Calculated properties

formula	symmetry	case	theory	remark	result	observed
Hf2CuGa3	Cm, monoclinic	-	r²SCAN	-	bulk modulus 135 GPa	-
Ti3Sb	Cmcm, orthorhombic	-	GGA-PBEsol	-	volume 17.1 Å³/atom	Ti3Sb (Pm-3n): volume = 17.76 Å³/atom (diffraction)
Mn3Ni	P63/mmc, hexagonal	-	r²SCAN	-	shear modulus 65 GPa; Young's modulus 163 GPa	-
(10-10)-oriented Zr3Ru4Al12 surface	P63/mmc, hexagonal	-	RPBE	-	adsorption energy of N by RPBE -2.32 eV	-
BaLaNiRuO6	I-4, tetragonal	-	r2SCAN+U	-	electron mass (in the ab plane) 7.1 m_e; electron mass (along c) 6.3 m_e	-
Mg3Nb2O8	C2/m, monoclinic	negative charge carriers (e⁻)	HSE06 + SOC	-	Seebeck coefficient at 300 K (doping 1e+18 per cm³) -666 μV/K; Seebeck coefficient at 300 K (doping 1e+19 per cm³) -469 μV/K; Seebeck coefficient at 300 K (doping 1e+20 per cm³) -280 μV/K; Seebeck coefficient at 300 K (doping 1e+21 per cm³) -133 μV/K	-
ceria (CeO2)	Fm-3m, cubic	interstitial chromium atom (Cr_i), under the most favorable growth conditions for the defect	r2SCAN with HSE06 band edges	further charges may be stable	formation energy with Fermi level in mid gap 0.37 eV	-
CoPS	Pmn21, orthorhombic	[100] axis strained uniaxially by -1%	PET-OMat-S (machine-learned potential)	-	energy relative to the unstrained cell 0.845 meV/atom; uniaxial stress, positive in tension -1.997 GPa	-
Zn4B6O13	I-43m, cubic	substitutional aluminum impurity at the zinc site (Al_Zn), under the most favorable growth conditions for the defect	r2SCAN with HSE06 band edges	-	formation energy with Fermi level at valence band top (charge +1) -3.11 eV	-
FeSeS	P21/c, monoclinic	-	r2SCAN shifted to the HSE06 gap	-	refractive index at long wavelengths 3.64; electronic permittivity 13.3; refractive index at 589 nm 4.26; birefringence at long wavelengths 0.383; birefringence at 589 nm 0.570; onset of direct absorption at 1 per μm 2.37 eV	-
Ba2WO5	Pnma, orthorhombic	-	r²SCAN	-	energy above hull 0.0 meV/atom; cohesive energy 6.23 eV/atom; density 7.28 g/cm³; formation energy with spin-orbit coupling -2.944 eV/atom	-
Sr3LaCo2O8	Cm	-	r2SCAN+U	-	density 5.92 g/cm³	-
α-ZrSi	Pnma, orthorhombic	-	r²SCAN	-	formation energy -0.98 eV/atom	formation enthalpy = -37 kcal/mol (FeB type, 298 K)
FrAs4O6Br	P6/mmm	-	r2SCAN+rVV10	-	energy above hull 0.0 meV/atom; density 4.97 g/cm³; formation energy with spin-orbit coupling -1.443 eV/atom	-
Li2TiF6	P-31m, trigonal	substitutional oxygen impurity at the fluorine site (O_F), dopant: O, 5.56%	r²SCAN	doubtful	theoretical widest gap near the Fermi level 2.250 eV	-
CeBi2Cu2O4S2	I4/mmm, tetragonal	-	r²SCAN	-	theoretical band gap 0.00 eV	-
Sr2RuNbO6	P21/c, monoclinic	-	r²SCAN	-	volume 12.6 Å³/atom	-
SrUSn2S6	R3	-	r2SCAN shifted to the HSE06 gap + SOC	-	refractive index at 589 nm (across c) 2.76; refractive index at 589 nm (along c) 2.94	-
Ag2CdZn3Ga2S8	P1, triclinic	substitutional chlorine impurity at the sulfur site (Cl_S) (site 2 of 8), 1 out of 16	HSE	-	theoretical widest gap near the Fermi level 1.574 eV; theoretical gap between filled and empty levels 0.454 eV; net spin moment of the cell 1 μB; largest spin moment on one atom 0.259 μB	-
MgNiRh	Imma, orthorhombic	-	r²SCAN	-	width of hyperbolic range 0.00 eV; mean interband ε2 from 800 to 2500 nm 59	-
Rb3VO(CO3)(O2)2	Cm, monoclinic	-	r²SCAN	signs depend on the cell's orientation	piezoelectric stress coefficient (e31) 0.06 C/m²; piezoelectric stress coefficient (e32) -0.08 C/m²; piezoelectric stress coefficient (e33) 0.10 C/m²; piezoelectric stress coefficient (e35) 0.06 C/m²	-
WPtNi2	I-4m2, tetragonal	-	MACE-MPA-0 (machine-learned potential)	-	volume 13.3 Å³/atom	-
C5H12N2S	P21/c	at 0.5 GPa	r2SCAN+D3(BJ)	-	lowest optical phonon at the zone centre (negative if imaginary) 40.97 cm⁻¹	-
Co2FeAl(110) grown on tetragonal BaTiO3(110)	-	-	r2SCAN+rVV10	-	shortest distance across 1.89 Å; interface dipole 1.13 eV	-